Compound & Symmetry & System & measured & Method & Remark & Result \\
\hline
TlCaBiO4 & Imma & - & - & r2SCAN & - & volume 16.6 Å³ per atom \\
Sc$_{2}$ZrRu$_{2}$ & Cmmm, #65 & - & - & r2SCAN & - & absorption of a small sphere in water (400 to 700 nm) 13 μm²/μm³; absorption of a small sphere in water (700 to 1350 nm) 4.5 μm²/μm³ \\
bis(pentafluorophenyl)tellurium (C$_{12}$TeF$_{10}$) & P2$_{1}$, #4 & - & - & HSE06 & - & theoretical band gap 3.74 eV \\
CdI2-type silicon(IV) sulfide & - & - & - & rev-vdW-DF2 & - & barrier to sliding 1.77 meV/Å²; barrier to sliding, at the harder gap if there are two 1.77 meV/Å² \\
VSn$_{3}$Se$_{8}$ & P$\bar{3}$m1, #164 & - & - & PBEsol+DMFT & - & largest lasting moment of a d shell in the paramagnet 1.454 μB; largest instantaneous moment of a d shell 2.158 μB; mass enhancement of the quasiparticles 2.438 \\
InAl$_{5}$PAs$_{5}$ & P3m1, #156 & Cd$_{In}$ center, 1 in 4 & - & PBEsol & - & substitution energy 0.53 eV \\
LuScTe2 & P-3m1 & - & - & r2SCAN & - & root-mean-square Fermi velocity 4.14 10⁵ m/s; plasma frequency along a 2.86 eV; plasma frequency along b 2.86 eV; plasma frequency along c 3.82 eV \\
orthorhombic lead(II) zirconate & - & Sb$_{Pb}$ center (8-fold site), 1 in 8 & - & MACE-MPA-0 (machine-learned potential) & - & substitution energy 0.52 eV \\
Sr$_{2}$CaAmO$_{6}$ & P2$_{1}$/c, #14 & - & - & r2SCAN & - & mean Bader charge (Sr) 1.62 e; mean Bader charge (Ca) 1.58 e; mean Bader charge (Am) 2.49 e; mean Bader charge (O) -1.22 e \\
Li$_{2}$AgGeF$_{8}$ & Cmmm, #65 & - & - & r2SCAN & - & hole mass (along a) 1.3 m_e \\
beta-gallium sesquioxide & - & (Li$_{Ga}$ + N$_{O}$) complex & - & HSE06 & - & binding energy (positive if they attract) (Fermi level at mid-gap) 0.92 eV; binding energy (positive if they attract) (Fermi level at the conduction band's bottom) -1.57 eV; binding energy (positive if they attract) (between neutral defects) 1.96 eV \\
Ga$_{0.633}$Mo$_{0.367}$As & F$\bar{4}$3m, #216 & statistically disordered mixed crystal & - & r2SCAN & The cell didn't keep the structure that is given, since its atoms moved up to 1.0 Å from their sites, so its values are those of a distorted form & formation energy -0.09 eV per atom \\
RuIrGaSi & F$\bar{4}$3m, #216 & - & - & HSE06 & - & theoretical band gap with spin-orbit coupling 0.00 eV \\
KPaV2O8 & P-3m1 & - & - & r2SCAN & - & mean Bader charge (K) 0.90 e; mean Bader charge (Pa) 3.08 e; mean Bader charge (V) 2.27 e; mean Bader charge (O) -1.07 e \\
Sc3InO & Pm-3m & - & - & r2SCAN & - & wavelength (dip in reflectance) 620 nm; reflectance (dip in reflectance) 46 % \\
Cu3N & Pm-3m & +2.4% biaxial strain in the (110) plane & Cu3N (cubic anti-ReO3, Pm-3m): highest zone-centre phonon = 629.1 cm⁻¹ (film, FTIR reflectivity and transmissivity) & r2SCAN & without LO-TO splitting & highest zone-center phonon 683 cm⁻¹ \\
UTiO$_{5}$ & C2/c, #15 & - & - & HSE06 & - & theoretical least direct gap 3.54 eV; theoretical band gap with spin-orbit coupling 3.18 eV; theoretical least direct gap with spin-orbit coupling 3.18 eV \\
WV$_{3}$O$_{8}$ & Cmmm, #65 & +2% biaxial strain in the (001) plane & - & LDA & - & density of states within about 0.4 eV of the Fermi level 0.531 states/eV per atom; spin polarisation near the Fermi level 57.27 %; largest spin moment on one atom 1.445 μB \\
amorphous Bi43Pb37Ba20 oxide & - & - & - & r2SCAN+rVV10 & a learned potential made the glass & harmonic heat capacity (500 K) 0.245 J/(g K); harmonic heat capacity (600 K) 0.249 J/(g K) \\
Sn3GeS4 & R3 & - & Ge0.25Sn0.75S (Pnma): band gap = 1.27 eV (nanostructure, diffuse reflectance) & r2SCANh & - & theoretical band gap 2.07 eV \\
8H-carborundum & - & - & - & r2SCAN & - & compliances at 0 K (S11 + S12) 1.64 1/TPa; compliances at 0 K (S13) -0.14 1/TPa; compliances at 0 K (S33) 1.80 1/TPa \\
Cs$_{2}$AgVSe$_{4}$ & Ibam, #72 & - & - & r2SCAN+rVV10 & - & formation energy -1.01 eV per atom \\
Ba$_{2}$SrAlO & P4/mmm, #123 & - & - & r2SCAN+rVV10 & - & plasma frequency 1.90 eV; rms Fermi velocity 3.44 ×10⁵ m/s; resistivity times mean free path 48.7 ×10⁻¹⁶ Ω m²; lowest plasma frequency 1.81 eV; highest plasma frequency 2.07 eV; resistivity times mean free path along best axis 41.5 ×10⁻¹⁶ Ω m² \\
Sr$_{2}$TeBrCl & C2/m, #12 & - & - & HSE06 & - & theoretical band gap 3.72 eV \\
strontium gallium tantalate (Sr$_{2}$GaTaO$_{6}$) & I4/m, #87 & Li$_{Sr}$ center & - & r2SCAN with HSE06 band edges & - & emission width at 300 K (electron capture at charge 0) 0.66 eV \\
AgIn$_{5}$Te$_{8}$ & P$\bar{4}$2m, #111 & - & - & r2SCAN+rVV10 and r2SCAN & signs depend on the cell's orientation & piezoelectric stress coefficient (e14) -0.16 C/m²; piezoelectric stress coefficient (e36) -0.18 C/m² \\
SrGeO$_{3}$ (11$\bar{1}$)/SrSiO$_{3}$ (100) heterojunction, fit 4 & - & - & - & r2SCAN+rVV10 with HSE06 band edges & - & valence offset (film less substrate) -0.995 eV; conduction offset (film less substrate) -2.18 eV \\
Ce$_{5}$Ta$_{2}$O$_{12}$ & C2/m, #12 & - & - & r2SCAN+U & - & field gradient Vzz (Ta) -22.4 ×10²¹ V/m²; field gradient's asymmetry (Ta) 0.36; quadrupole coupling size (Ta) 1715 MHz; highest NQR line (Ta) 363 MHz \\
CeNiNpS$_{4}$ & P2$_{1}$/m, #11 & - & - & r2SCAN & - & states at Fermi level with spin-orbit coupling 0.37 per eV per atom \\
Na$_{4}$TcN$_{3}$ & Cc, #9 & - & - & r2SCAN shifted to the HSE06 gap & - & refractive index at 589 nm (at 5° from c) 2.06; refractive index at 589 nm (along b) 2.25; refractive index at 589 nm (nearly perpendicular to the bc plane) 2.29 \\
Y4GeBiSe2 & Imma & - & - & PBEsol & - & volume 25.4 Å³ per atom \\
Sc$_{4}$Rh$_{3}$ & R$\bar{3}$m, #166 & - & - & r2SCAN & - & plasma frequency 3.69 eV; rms Fermi velocity 3.98 ×10⁵ m/s; resistivity times mean free path 15.5 ×10⁻¹⁶ Ω m²; lowest plasma frequency 3.53 eV; highest plasma frequency 3.99 eV; resistivity times mean free path along best axis 13.3 ×10⁻¹⁶ Ω m² \\